{"compound": "Ba4Ge3S9Cl2", "space_group": "P63", "method": "GGA-PBEsol", "unit-cell parameter a [Å]": 9.738, "c [Å]": 11.987, "observed": "a = 9.82, c = 12.054 Å (hexagonal)"}
{"compound": "BaCdCu2Zn", "space_group": "F222, no. 22", "method": "GGA-PBEsol", "unit-cell parameter a [Å]": 6.139, "lattice parameter b [Å]": 6.164, "c [Å]": 11.01, "calculated density [g/cc]": 7.049, "average nearest-neighbor distance [Å]": 2.721, "avg. distance from Zn to its 4 NNs [Å]": 2.643}
{"compound": "Cr2GaC (chromium gallium carbide)", "space_group": "P6_3/mmc, no. 194", "method": "GGA-PBEsol", "unit-cell parameter a [Å]": 2.833, "c [Å]": 12.381, "observed": "a = 2.885, c = 12.606 Å (295 K, powder XRD)"}
{"compound": "Lu5Ge3", "space_group": "P6_3/mcm, no. 193", "method": "MS2", "unit-cell parameter a [Å]": 8.198, "c [Å]": 6.114, "observed": "a = 8.24, c = 6.17 Å (hexagonal)"}
{"compound": "RhClI2", "space_group": "C2/m, no. 12", "method": "HSE06+D3", "unit-cell parameter a [Å]": 6.672, "lattice parameter b [Å]": 11.11, "c [Å]": 6.865, "calculated density [g/cc]": 5.360, "average nearest-neighbor distance [Å]": 2.501, "cell angle beta (conventional cell) [°]": 107.2}
{"compound": "Ga3TeSe2", "space_group": "Cm, no. 8", "system": "-1% equibiaxial strain in (001)", "method": "r2SCAN+D3(BJ)", "unit-cell parameter a [Å]": 16.43, "lattice parameter b [Å]": 3.833, "c [Å]": 12.28, "calculated density [g/cc]": 5.228, "average nearest-neighbor distance [Å]": 2.468, "minimum distance from Te to its nearest neighbors [Å]": 2.619}
{"compound": "Sc4RhPt2Pd", "space_group": "R-3m, no. 166", "method": "r²SCAN", "unit-cell parameter a [Å]": 4.627, "c [Å]": 22.68, "calculated density [g/cc]": 9.235, "average nearest-neighbor distance [Å]": 2.808}
{"compound": "Pb6S2SeTe3", "space_group": "Pmmm", "system": "+1.5% biaxial strain in the (001) plane", "method": "HSE", "unit-cell parameter a [Å]": 4.517, "lattice parameter b [Å]": 6.419, "c [Å]": 13.23, "calculated density [g/cc]": 7.657, "average nearest-neighbor distance [Å]": 3.145, "minimum distance from Pb to its nearest neighbors [Å]": 3.115}
{"compound": "YSeF (yttrium selenide fluoride)", "space_group": "P-6m2, no. 187", "method": "r²SCAN", "unit-cell parameter a [Å]": 3.973, "c [Å]": 4.008, "calculated density [g/cc]": 5.663, "average nearest-neighbor distance [Å]": 2.545, "avg. distance from Se to its 12 NNs [Å]": 3.046}
{"compound": "Mg4IrPtAl2", "space_group": "P-6m2", "method": "r²SCAN", "unit-cell parameter a [Å]": 4.344, "c [Å]": 8.594}
{"compound": "TaNbPd6", "space_group": "P21/m", "method": "r²SCAN", "unit-cell parameter a [Å]": 4.867, "lattice parameter b [Å]": 4.571, "c [Å]": 11.01, "calculated density [g/cc]": 12.37, "average nearest-neighbor distance [Å]": 2.748, "cell angle beta (conventional cell) [°]": 90.00}
{"compound": "GeS (germanium(II) sulfide)", "space_group": "P2_1/m, no. 11", "system": "substitutional lead impurity at the germanium site, 6.25% Pb doping", "method": "r2SCAN+rVV10", "unit-cell parameter a [Å]": 4.342, "lattice parameter b [Å]": 3.669, "c [Å]": 5.670, "relative change in mean atomic volume [%]": 2.378}
{"compound": "InPS2Se2", "space_group": "C2, no. 5", "method": "r²SCAN", "unit-cell parameter a [Å]": 8.319, "lattice parameter b [Å]": 9.285, "c [Å]": 5.817, "calculated density [g/cc]": 3.772, "average nearest-neighbor distance [Å]": 2.183, "cell angle beta (conventional cell) [°]": 133.9}
{"compound": "FrBaF3", "space_group": "R3c, no. 161", "method": "HSE", "unit-cell parameter a [Å]": 7.161, "c [Å]": 17.39, "calculated density [g/cc]": 5.384, "average nearest-neighbor distance [Å]": 2.674}
{"compound": "CaZrBi2", "space_group": "C2/m", "method": "r²SCAN", "unit-cell parameter a [Å]": 7.471, "lattice parameter b [Å]": 4.314, "c [Å]": 7.860, "calculated density [g/cc]": 7.592, "average nearest-neighbor distance [Å]": 3.066, "avg. distance from Zr to its 6 NNs [Å]": 3.020}
{"compound": "MgZr4Zn", "space_group": "P4/mmm, no. 123", "system": "substitutional hafnium impurity at the zirconium site (next to 4 Mg and 8 Zr), 1 out of 16", "method": "GGA-PBEsol", "unit-cell parameter a [Å]": 3.024, "c [Å]": 13.64, "average distance from the dopant site to its 12 nearest neighbors [Å]": 3.149, "relative change in mean atomic volume [%]": -0.066}
{"compound": "LaNi4Ge", "space_group": "Cmmm, no. 65", "method": "r²SCAN", "unit-cell parameter a [Å]": 5.173, "lattice parameter b [Å]": 8.406, "c [Å]": 4.014, "calculated density [g/cc]": 8.492, "average nearest-neighbor distance [Å]": 2.512}
{"compound": "MgAg2SnSe4", "space_group": "I-42m, no. 121", "system": "substitutional arsenic impurity at the selenium site, 12.5% As doping", "method": "r²SCAN", "unit-cell parameter a [Å]": 5.887, "c [Å]": 12.58, "average distance from the dopant site to its 4 nearest neighbors [Å]": 2.558, "relative change in mean atomic volume [%]": -0.692}
{"compound": "Sc3InN4", "space_group": "I4/mmm", "system": "Si substituting for In, 1 in 4", "method": "r²SCAN", "unit-cell parameter a [Å]": 4.507, "c [Å]": 9.074, "average distance from the dopant site to its 6 nearest neighbors [Å]": 2.104, "relative change in mean atomic volume [%]": -2.308}
{"compound": "rhombohedral cesium tribromogermanate", "space_group": "R3m, no. 160", "method": "r2SCAN+D3", "unit-cell parameter a [Å]": 7.857, "c [Å]": 9.918, "observed": "a = 7.899, c = 9.998 Å (powder X-ray diffraction)"}
{"compound": "LaRh6Si3Sb", "space_group": "P-6m2, no. 187", "method": "r²SCAN", "unit-cell parameter a [Å]": 7.207, "c [Å]": 3.860}
{"compound": "Ti4O7 (tetratitanium heptaoxide)", "space_group": "P-1, no. 2", "method": "HSEsol", "unit-cell parameter a [Å]": 5.553, "lattice parameter b [Å]": 6.901, "c [Å]": 7.044, "unit-cell parameter α [°]": 64.28, "unit-cell angle β [°]": 71.09, "interaxial angle gamma [°]": 75.11, "observed": "a = 5.593 Å (X-ray diffraction, on the paper's own axes)"}
{"compound": "paratellurite (tellurium(IV) oxide)", "system": "+3% equibiaxial strain in (001)", "method": "HSE", "unit-cell parameter a [Å]": 5.008, "c [Å]": 7.635, "calculated density [g/cc]": 5.536, "longest O bond length in the first coordination shell [Å]": 2.133, "strain perpendicular to the (001) plane [%]": -0.555, "observed": "unstrained TeO2 (P41212): density = 5.75 g/cm³; unstrained TeO2 (α (paratellurite), P41212): a = 4.79 Å (single crystal)"}
{"compound": "MnCr2GeS6", "space_group": "R3", "system": "R3 order with 75% unlike pairs", "method": "r²SCAN", "unit-cell parameter a [Å]": 6.126, "c [Å]": 16.50, "calculated density [g/cc]": 3.938, "average nearest-neighbor distance [Å]": 2.407}
{"compound": "YMnO3 (yttrium manganate)", "space_group": "P6_3cm, no. 185", "method": "r²SCAN", "unit-cell parameter a [Å]": 6.116, "c [Å]": 11.442, "observed": "a = 6.139, c = 11.407 Å (293 K, diffraction)"}
{"compound": "FrGaP", "space_group": "Immm", "method": "r²SCAN", "unit-cell parameter a [Å]": 3.866, "lattice parameter b [Å]": 9.746, "c [Å]": 10.98, "calculated density [g/cc]": 5.196, "average nearest-neighbor distance [Å]": 2.783, "minimum distance between any two atoms [Å]": 2.309}
{"compound": "Cr3C2 (trichromium dicarbide)", "space_group": "Cmcm, no. 63", "method": "GGA-PBEsol", "unit-cell parameter a [Å]": 2.787, "lattice parameter b [Å]": 9.113, "c [Å]": 6.833, "calculated density [g/cc]": 6.891, "average nearest-neighbor distance [Å]": 1.947, "observed": "Cr3C2 (orthorhombic, Pnma): density = 6.68 g/cm³ (X-ray density)"}
{"compound": "zinc-blende cadmium monosulfide", "method": "MS2", "unit-cell parameter a [Å]": 5.867, "observed": "a = 5.832 Å (cubic, 300 K)"}
{"compound": "TiFe7", "space_group": "Im-3m, no. 229", "method": "r²SCAN", "remark": "doubtful", "unit-cell parameter a [Å]": 5.768}
{"compound": "AgGa2AsTe2", "space_group": "I-4m2, no. 119", "method": "r²SCAN", "unit-cell parameter a [Å]": 4.194, "c [Å]": 19.02, "calculated density [g/cc]": 5.731, "average nearest-neighbor distance [Å]": 2.589}
{"compound": "Ga4Al3P2As5", "space_group": "Imm2, no. 44", "system": "under 2 GPa pressure", "method": "HSE", "unit-cell parameter a [Å]": 3.939, "lattice parameter b [Å]": 3.939, "c [Å]": 38.96, "calculated density [g/cc]": 4.376, "average nearest-neighbor distance [Å]": 2.403, "minimum distance from P to its nearest neighbors [Å]": 2.370}
{"compound": "BiGaO3", "space_group": "Pcca", "method": "r²SCAN", "unit-cell parameter a [Å]": 5.432, "lattice parameter b [Å]": 5.141, "c [Å]": 9.968, "calculated density [g/cc]": 7.796, "average nearest-neighbor distance [Å]": 1.917, "minimum distance from Ga to its nearest neighbors [Å]": 1.848, "observed": "a = 5.416, b = 5.133, c = 9.937 Å (time-of-flight neutron powder diffraction, on the paper's own axes)"}